Simulation summary

| formula | space group | functional | result | measured |
|---|---|---|---|---|
| arsenolite (As4O6) | #227 | r²SCAN+rVV10 | volume 16.3 Å³/atom | volume = 16.97 Å³/atom (295 K, diffraction) |
| ScWMn | #74 | r2SCAN | field gradient Vzz (Mn) -3.93 ×10²¹ V/m²; field gradient's asymmetry (Mn) 0.11; quadrupole coupling size (Mn) 31.4 MHz; highest NQR line (Mn) 9.39 MHz | - |